- K$_2$LaUTe$_4$ (P2/m, no. 10): hybrid DFT (HSE06) calculated band-gap energy 1.2 eV
- amorphous In$_{11}$Se$_{82}$Sn$_7$: r2SCAN+rVV10 (remark: a learned potential made the glass; this method failed its lab check; its conductivities tend to be low) κ$_{AF}$(300 K) 0.142 W/m·K, thermal diffusivity α at room temperature 0.106 mm²/s
- SrMgSbBr (R-3m): r2SCAN+rVV10 formation enthalpy -1.5 eV per atom
- P63/mmc Mg(10-11) on P-3m1 AgScSe2(10-12): r2SCAN+rVV10 shortest nearest-neighbour distance across the interface 2.63 angstrom, interface dipole (ID) -0.42 eV
- BaGa$_4$O$_7$ (Pmn2$_1$, no. 31): DFT (r2SCAN) mean on-site interatomic force constant (IFC) for Ba 57 N/m, mean on-site interatomic force constant (IFC) for Ga 388 N/m, mean on-site interatomic force constant (IFC) for O 248 N/m
- Y4CoPt (C2/c): DFT (r2SCAN) volume dependence of the magnetic moment, ∂ln m/∂ln V 1.44, hydrostatic bulk modulus 53.9 GPa
- Ba$_2$CaS$_3$ (Immm, no. 71): r2SCAN+rVV10 NN Ca–S separation 2.92 angstrom, NN Ba–S separation 3.09 angstrom
- cubic Ba2ScRuO6 (Fm-3m), evaluated at temperature T = 300 K: DFT (r2SCAN) median MFP of heat-carrying phonons 71 nm, v$_{median}$ of heat-carrying phonons 3.3 km s⁻¹, median lifetime of heat-carrying phonons 20 ps
- CaRuGa$_5$ (P4/mmm, no. 123): DFT (r2SCAN) EFG V$_{zz}$ (Ca) -0.76 ×10²¹ V/m², asymmetry parameter of the electric field gradient at Ca 0.00, size of the Ca NMR quadrupolar coupling C$_Q$ 0.749 MHz, highest nuclear quadrupole resonance frequency of calcium 0.160 MHz
- ordered Ba$_{0.5}$Sr$_{0.5}$CdBiH (P4mm, no. 99), 1:1 superlattice: r2SCAN+D4 CBM effective mass 0.18 m0
- LiCuGa$_2$Se$_4$ (I$\bar{4}$, no. 82), +1.5% strain applied along the [110] axis: HISS calculated band-gap energy 2.5 eV
- Ba$_2$CaAg$_3$Sn$_4$ (P$\bar{4}$m2, no. 115): DFT (r2SCAN) size of the Ca NMR quadrupolar coupling C$_Q$ 1.08 MHz, highest nuclear quadrupole resonance frequency of calcium 0.231 MHz
- NaSrTaSiO$_6$ (F$\bar{4}$3m, no. 216): DFT (r2SCAN) crystal density 6.42 g/cm³, energy relative to the most stable decomposition products 97 meV/atom, cohesive energy E$_c$ 6.24 eV per atom
- ZrTaMo (Imma, no. 74): DFT (r2SCAN) bare plasma frequency ω$_{pl}$ 4.32 eV, √⟨v_F²⟩ 3.65 ×10⁵ m/s, ρλ 10.8 ×10⁻¹⁶ Ω m², minimum plasma frequency 3.80 eV, largest principal plasma frequency 5.11 eV, resistivity × MFP along the best axis 8.34 ×10⁻¹⁶ Ω m²
- Hf2Nb2Fe7Rh (R3m), u: 6.3, double counting: fixed, bands: r2scan, kelvin: 600: r2SCAN+DMFT at 600 K with U = 6.3 eV and a fixed double counting magnetic-ion contribution to the states at the poorer edge of the DMFT gap (0 if there is no gap or a wide band sets it) 0.00 %
- Cu$_3$Ag (Cmcm, no. 63): DFT (r2SCAN) average volume per atom 13 A^3/atom
- Pt2Mo-type VNi$_2$ (Immm, no. 71), -0.8% isotropic strain within the (010) plane: MEAM (force field) (remark: doubtful: it relaxed to a cell whose proportions differ from the given one's by over 8%) average volume per atom 12 A^3/atom; vs experimental value: unstrained VNi2 (Immm): volume 11.57 Å³/atom (diffraction)
- TlCu3Ti2S5 (Cmcm), (010) surface: DFT (r2SCAN) specific surface energy 0.5 J m⁻²
- AlVO$_4$ (P$\bar{1}$, no. 2): r2SCAN+U four-phonon scattering fraction for heat-carrying modes at room temperature from the Boltzmann transport equation with r2SCAN+U 8.0 %
- Ni$_5$AuIn$_2$ (I4/mmm, no. 139): WC total magnetic moment per atom 0.0 μB per atom
- YbPd$_2$Si$_2$ (I4/mmm, no. 139): r2SCAN+rVV10 (remark: doubtful: the average over energy may be far from the value at the Fermi level itself, and can even change the other way) DOS within ~0.2 eV of E$_F$ 1.574 states/eV per atom
- Y4InC2S (P-6m2): DFT (r2SCAN) average Bader volume of Y 15.3 Å^3, average Bader volume of In 40.1 Å^3, average Bader volume of C 20.8 Å^3, average Bader volume of S 26.6 Å^3
- amorphous Si$_{0.53}$B$_{0.25}$Sr$_{0.22}$O$_x$N$_y$ (N/(N+O) = 0.42): r2SCAN+rVV10 (remark: a learned potential made the glass) average bond length 1.984 angstrom, energy of formation ΔE$_f$ -2.149 eV per atom
- Sc$_8$GeAs$_3$Te$_4$ (R$\bar{3}$m, no. 166): DFT (r2SCAN) size of the As NMR quadrupolar coupling C$_Q$ 2.16 MHz, highest nuclear quadrupole resonance frequency of arsenic 1.10 MHz
- MgNbTeO$_6$ (P$\bar{3}$1c, no. 163): hybrid DFT (HSE06) maximum magnitude of the atomic-sphere moment μ(Nb) 0.14 μB, maximum magnitude of the atomic-sphere moment μ(Te) 0.12 μB
- Ti$_7$V$_2$Os$_8$Si$_2$ (I4/mmm, no. 139), element: Si: DFT (r2SCAN) surface energy of the most stable facet and termination 2.12 J m⁻², Φ (lowest-energy face, lowest-energy termination) 4.88 eV, plan-view Si share of the lowest-surface-energy plane 41 %
- Sr$_2$LaNbO$_6$ (R$\bar{3}$, no. 148): MACE-MPA-0+D3(BJ) (machine-learned potential) formation enthalpy -3.2 eV per atom
- C12H6S6 (C2/c): r2SCAN+D3(BJ)-ATM+SOC calculated band-gap energy 1.2 eV
- double perovskite La$_2$ZnRhO$_6$(010) surface, top layer a half layer of O, then a half layer of O, La, O, ZnRh, O, La, 2 O, 2 O and La: DFT (r2SCAN) atom-projected moment m of the Rh atoms closest to the surface 0.73 μB
- LiGaCr4Se8 (F-43m): r2SCAN + spin-orbit coupling orbital moment per Cr atom (M ∥ a) -0.003 μB
- V$_2$O$_3$ (Pbca, no. 61): r2SCAN+U formation enthalpy -2.5 eV per atom; vs experimental value: V2O3 (hexagonal, R-3c): formation enthalpy -1218.8 kJ/mol (298 K)
- AgGa$_2$AsSe$_2$ (I$\bar{4}$m2, no. 119), V$_{As}$ center, defect formation energy minimized over growth conditions: r2SCAN+rVV10 with HSE06 band edges (remark: further charges may be stable) formation energy in the +1 charge state with the Fermi level at the valence band maximum 2.58 eV, formation energy in the -1 charge state with the Fermi level at the valence band maximum 3.68 eV, formation energy in the -2 charge state with the Fermi level at the valence band maximum 4.93 eV, formation energy in the -3 charge state with the Fermi level at the valence band maximum 6.05 eV